DFT results

α-H2Mg (P42/mnm) / PET-MAD (a learned potential that was trained on r²SCAN), at its own relaxed structure and not DFT's / average volume per atom 10.0 Å^3/atom [lab value: volume = 10.27 Å³/atom (diffraction)]
CsI3Ni (P63/mmc), (10-10) surface, 20.5-Å-thick slab / MS-PBEl (remark: not the ground state) / surface electron affinity χ 3.49 eV
N2ScZr (R-3m), (11-20) surface, 6.4-Å-thick slab / r2SCAN / density of states N(E) averaged over approximately E_F ± 0.2 eV 0.512 states/eV per atom
tetragonal MnPt (001)/cubic Rb2Se (111) junction / r²SCAN+rVV10 / closest atomic contact across the interface 2.70 Å / interfacial dipole 4.25 eV
Sr2Zn3O5 (Immm) / HSEsol / theoretical minimum direct band gap 2.45 eV / calculated density 5.97 g/cm^3
F-43m BeTe(110) on Pbam PbZrO3(100), fit 3 / r²SCAN+rVV10 / interfacial work of separation 0.857 J/m² / closest atomic contact across the interface 1.56 Å / interfacial dipole 1.15 eV
AsMgRu (Pnma), As-site Sn, site fraction 1/8 / r2SCAN / density of states N(E) averaged over approximately E_F ± 0.4 eV 0.406 states/eV per atom
CaCrLaO6Ti (Pc) / r²SCAN+U / Cr a-axis RMS displacement at 298 K 0.053 Å / root mean square displacement (RMSD) of Cr along the crystallographic b axis at 298 K 0.053 Å / root mean square atomic displacement (Cr, ∥ c, 298 K) 0.053 Å / Ti a-axis RMS displacement at 298 K 0.058 Å / root mean square displacement (RMSD) of Ti along the crystallographic b axis at 298 K 0.059 Å / root mean square atomic displacement (Ti, ∥ c, 298 K) 0.058 Å
YAgSe2 (P212121), (010) surface, ending in Se over Se and YAg / r2SCAN / outward shift δz of outer Se atoms with respect to mid-slab 0.05 Å
Nb5Te (Cmmm), (010) surface / the study of adsorption in HSE06+D4 (starting from r²SCAN's structures) / H adsorption energy (HSE06+D4) -1.09 eV / N adsorption energy (HSE06+D4) -3.08 eV / hydrogen adsorption energy minus nitrogen adsorption energy using HSE06 with the D4 dispersion correction 1.99 eV
Cl2H6N2Ni (C2/m) / r²SCAN+U+rVV10 / distance to the convex hull 0.0 meV/atom / calculated density 2.39 g/cm^3
CaLaFe2O6 (Pmn21), (001) surface, ending in 2 O over O, from the bulk band edges / HSE06 / surface ionization energy 6.15 eV
F4Pd (Fdd2), evaluated at temperature T = 300 K / r2SCAN / 50% quantile of the κ_L-weighted phonon frequency distribution 50 1/cm / 90% quantile of the κ_L-weighted phonon frequency distribution 141 1/cm
Ag3Al5 (P3m1), Zn substituting for Al (site 6 of 10), 3.33% Zn / LDA / density of states N(E) averaged over approximately E_F ± 0.4 eV 0.352 states/eV per atom
Co2Sc5 (C2/c), (001) surface, 15.8-Å-thick slab / PBEsol / density of states N(E) averaged over approximately E_F ± 0.2 eV 1.107 states/eV per atom
Pt2Te (P63/mmc) / r²SCAN+rVV10 / average volume per atom 19.3 Å^3/atom
CrRh2Sb (I4/mmm) / r²SCAN + spin-orbit coupling / MAE per unit volume 3.15 MJ/m³ / MAE 1.2 meV per magnetic atom
Ag2AlGaS2Te2 (C2) / PBEsol / average volume per atom 24.9 Å^3/atom
CoLaRhSn2 (P4/nmm) / r2SCAN / magnitude of e²qQ/h at the Co site 21.1 MHz / highest-frequency Co NQR line 4.35 MHz / electric field gradient V_zz at Rh -1.17 ×10²¹ V/m² / asymmetry parameter of the electric field gradient at Rh 0.82
MgMnO6Si2 (C2/c) / r²SCAN+U / conduction-band effective mass normal to the (001) plane 0.43 m₀ / electron effective mass along [010] 0.45 m₀ / electron effective mass along the a axis 0.46 m₀
AlMn2Zr3 (P4/mmm) / r2SCAN / shear modulus G 53.7 GPa / Young's modulus 135 GPa / Poisson's ratio ν 0.26 / calculated density 5.97 g/cm^3 / bulk modulus of elasticity 92.0 GPa / universal elastic anisotropy (A_U) 0.60
tetragonal BLiO2, O-site C, at the chemical potential limit most favorable to the defect / r²SCAN with HSE06 band edges / formation energy at the VBM for charge state +4 -4.16 eV / formation energy at the VBM for charge state +3 -2.50 eV / formation energy at the VBM for charge state +1 1.09 eV / formation energy at the VBM for charge state -1 8.96 eV / formation energy at the VBM for charge state -2 15.24 eV
Ge2LiN3 (Cmc21) / r2SCAN / low-frequency dielectric constant 9.1
LiRu2B2 (P4/mbm) / r2SCAN / electric field gradient V_zz at Li -0.09 ×10²¹ V/m² / asymmetry parameter of the electric field gradient at Li 0.00 / magnitude of e²qQ/h at the Li site 0.083 MHz / highest-frequency Li NQR line 0.041 MHz / electric field gradient V_zz at Ru 2.08 ×10²¹ V/m² / asymmetry parameter of the electric field gradient at Ru 0.69
CaZn2(BO3)2 (P-3) / HSE06 / electronic dielectric constant 2.91 / optical refractive index 1.71 / optical birefringence 0.099 / sub-bandgap reflectance 0.068 / electronic polarizability 12.0 Å³ per formula unit
STeW (R3m), pressurized to 1 GPa / HSE06@PBE / theoretical minimum direct band gap 1.982 eV
AgTe2 (Pa-3) / r²SCAN+rVV10 / magnetic moment per atom 0.00 μB per atom
KVCl6 (I-4) / r²SCAN+rVV10 / average volume per atom 26.5 Å^3/atom
HgIn2S4 (I-4) / HSE06@PBE / theoretical energy gap 2.00 eV [lab value: HgIn2S4 (spinel, Fd-3m): band gap = 2.0 eV (300 K, direct, optical)]
AuLa2LiO2S2 (P-4m2) / HSE06 / theoretical energy gap 2.55 eV
B3NbTi (Cmcm) / r2SCAN / free-carrier plasma frequency 3.94 eV / rms electron group velocity at E_F 6.30 ×10⁵ m/s / resistivity–mean free path product (ρλ) 21.3 ×10⁻¹⁶ Ω m² / lowest free-carrier plasma energy 3.66 eV / maximum Drude plasma frequency 4.26 eV / ρλ product along the best axis 18.5 ×10⁻¹⁶ Ω m²
Sc4Te3 (I-43d) / r2SCAN / magnetic moment per atom 0.00 μB per atom